Computed values

YFeBC (P4/nmm) / r²SCAN with spin–orbit coupling / local orbital moment on Y for spin quantisation along the c axis -0.001 μB / local orbital moment on C for spin quantisation along the c axis -0.002 μB / C orbital moment for magnetization along the a axis 0.003 μB
TaWMoP3 (P-6m2), V substituting for Mo, 1 in 6 / PBEsol / D(E) averaged from about 0.4 eV below to about 0.4 eV above EF 0.417 states/eV per atom
BaPdHfSe3 (Cmcm) / HSE06 / calculated min. direct gap 0.51 eV / calculated band gap in the presence of spin-orbit coupling 0.45 eV / calculated direct band gap with SOC 0.48 eV
Tl2CaCl3F (Immm) / r²SCAN+rVV10 / energy above hull (E_hull) 82 meV atom⁻¹ / cohesion energy 3.83 eV/atom / crystal density 5.02 g/cm3 / E_form (SOC) -2.099 eV/atom
NbTiAl (Imma) / LDA (VWN) / D(E) averaged from about 0.2 eV below to about 0.2 eV above EF 0.954 states/eV per atom
VB2(10-12) (P6/mmm)/AgAlO2(10-10) (P63/mmc) interface / r²SCAN+rVV10 (remark: this method failed a lab check: work of separation) / ideal work of separation (W_sep) 2.46 J m-2
C8H5NO8U (C2/c) / r²SCAN+rVV10 / atomic volume 11.1 Å3/atom [measured: volume 11.72 Å³/atom (298 K, diffraction)]
Rb2TlMn2F7 (I4/mmm) / HSE06 / calculated Eg 4.79 eV
1T-PtS2, S-site vacancy (VS), in the growth regime where the defect forms most readily / r²SCAN+rVV10 with HSE06 band edges / energy of defect formation with the Fermi level at the gap centre 1.80 eV
rhombohedral perovskite LaCuO3 / PBEsol+DMFT / long-time d-shell moment in the paramagnet (maximum over sites) 0.108 μB / maximum equal-time d-shell moment 0.941 μB
ordered ZnTe0.5Se0.5 (Cm), 600 K / r²SCAN+rVV10 / median mean free path of heat-carrying phonons 54 nm / median vg (heat carriers) 2.1 km/s / median lifetime of heat-carrying phonons 23 ps
NiSi2(111) (Fm-3m)/Er2O2Se(0001) (P-3m1) interface / r²SCAN+rVV10 (remark: this method failed a lab check: work of separation) / ideal work of separation (W_sep) 1.72 J m-2
Ba2IrAuN (P4/mmm) / SevenNet-0 (machine-learned potential) / c44 8.65 GPa / Poisson's ratio from the Hill-averaged bulk and shear moduli 0.326 / longitudinal acoustic velocity (polycrystalline average) 2.921 km/s / vt (polycrystal) 1.484 km/s / θD from elastic constants 163.8 K
Sr2LaRuO6 (P21/c), at 300 K / r2SCAN / 50% thermal conductivity accumulation frequency at 100 nm grain size 62 cm^-1 / 90% thermal conductivity accumulation frequency at 100 nm grain size 180 cm^-1
Ta4As3 (I-43d) / r2SCAN / bulk modulus 181 GPa
LaNi2SbC (Cmcm) / PBEsol / D(E) averaged from about 0.4 eV below to about 0.4 eV above EF 0.748 states/eV per atom / Hill shear modulus 49.56 GPa / VRH Young's modulus 130.1 GPa / maximum zone-centre phonon frequency ω_max of the modelled cell 877.9 cm^-1 / Poisson's ratio from the Hill-averaged bulk and shear moduli 0.312 / longitudinal acoustic velocity (polycrystalline average) 4.795 km/s
Rb2TlTeS (P21/m) / r²SCAN+rVV10 / spectral position of the reflectivity minimum 630 nm / dip reflectance 15 %
Co2NiSn (P4/mmm), cell parameters taken from Pd2NiSn / LDA / D(E) averaged from about 0.2 eV below to about 0.2 eV above EF 1.675 states/eV per atom / avg. Fermi velocity vF 1.262 10⁵ m/s / DOS spin polarization near EF -80.99 % / largest single-site spin moment (m_max) 1.068 μB
KCuP2O6 (C2/c) / r2SCAN / energy above hull (E_hull) 62 meV atom⁻¹ / cohesion energy 4.92 eV/atom / crystal density 3.00 g/cm3
YScTeO6 (P-31c), valence-band holes / r²SCAN with spin–orbit coupling (remark: The holes are so heavy that they may hop rather than move in bands, which the calculation assumes) / Seebeck coefficient at 300 K and a carrier concentration of 1e+18 cm⁻³ 800 μV K⁻¹ / Seebeck coefficient at 300 K and a carrier concentration of 1e+19 cm⁻³ 602 μV K⁻¹ / Seebeck coefficient at 300 K and a carrier concentration of 1e+20 cm⁻³ 404 μV K⁻¹ / Seebeck coefficient at 300 K and a carrier concentration of 1e+21 cm⁻³ 215 μV K⁻¹
InGaZnO4 (P2/m), Si on Ga's site next to Sn on In's site, an ordered alloy / HSE06 / E_bind (isolated defects minus complex) for (Si_Ga–Sn_In)⁺² formed from Si_Ga⁺¹ + Sn_In⁺¹ -0.38 eV
LaScAgZn (F-43m) / r2SCAN / imaginary dielectric function ε2 (interband only) at 0.5 eV 79 / imaginary dielectric function ε2 (interband only) at 0.75 eV 44 / imaginary dielectric function ε2 (interband only) at 1 eV 29 / imaginary dielectric function ε2 (interband only) at 1.25 eV 24 / imaginary dielectric function ε2 (interband only) at 1.5 eV 18 / imaginary dielectric function ε2 (interband only) at 2 eV 7.6
Ta7S (P4/nmm) / r²SCAN+rVV10 / calculated Eg 0.00 eV
LiScO2 (I41/amd), Zr replacing Sc (ZrSc), in the growth regime where the defect forms most readily / r²SCAN with HSE06 band edges (remark: further charges may be stable) / energy of defect formation with the Fermi level at the gap centre -1.57 eV
Ce2USe5 (Pnma) / r²SCAN+rVV10 / spontaneous magnetization 0.23 T
SrCaMg4Al2Sn2 (Amm2) / PET-MAD-S 1.6 (machine-learned potential) / lowest zone-centre optic mode frequency (negative when imaginary) 75.94 cm^-1
Pd5SbTe (P4/mmm) / r2SCAN / 4d orbital population per Pd atom (occupied states) 9.4 / mean energy of the filled palladium 4d states measured from the Fermi level -3.04 eV / 5s orbital population per Sb atom (occupied states) 1.6 / mean energy of the filled antimony 5s states measured from the Fermi level -10.30 eV / 5p orbital population per Sb atom (occupied states) 3.2 / mean energy of the filled antimony 5p states measured from the Fermi level -4.53 eV
MgNb2Se4 (C2/m) / HSE06 / maximum absolute local magnetic moment on Nb (atomic-sphere integration) 0.11 μB
FrLuCuS3 (Cmcm) / r²SCAN+rVV10 / electronic density of states at the Fermi level N(EF) 0.51 per eV per atom
HP2-SiS2, S-site vacancy (VS), at (0.41, 0.14, 0.58), Wyckoff 4e, for the growth condition that minimizes the defect's E_f / r²SCAN with HSE06 band edges / energy of defect formation with the Fermi level at the gap centre 1.42 eV
MgHg4Zn2Te7 (Imm2) / MACE-MPA-0 (machine-learned potential) (remark: without LO-TO splitting) / top zone-centre optical mode 243 cm^-1
crystalline Cu3Pd/amorphous Al2O3 interface, with 7 O/nm² at the interface / r²SCAN with HSE06 band edges (remark: a learned potential made the glass; doubtful) / p-type Schottky barrier 1.975 eV